DFT results

NbGa in Cmcm, No. 63 by vdW-DF3-opt2 -> volume 16.4 A^3/atom
zincochromite (zinc chromite) by vdW-DF-cx -> volume 10.2 A^3/atom [experiment: volume = 10.32 Å³/atom (298 K, diffraction)]
ZrNiAgAl in P-6m2, No. 187 by SevenNet-0 (machine-learned potential) -> volume 16.8 A^3/atom
C11H14Ag2I3NS2 in P-1 by r²SCAN+rVV10 -> volume 13.5 A^3/atom
Ti3Te2 in I4/mmm, No. 139 by r²SCAN+rVV10 -> volume 22.1 A^3/atom
spinel cadmium aluminum oxide by DFT-PBEsol -> volume 10.6 A^3/atom
CsAm2Cl8 in C2/m, No. 12 by r²SCAN+rVV10 -> volume 26.5 A^3/atom
Ti9NbAl2 in P4/mmm, No. 123 by DFT-r2SCAN -> volume 16.9 A^3/atom